DFT results

antifluorite Mg2Pb | B3LYP | TD: 261 K; vs experimental value: Debye temperature 275 K (from elastic constants, from measured elastic constants)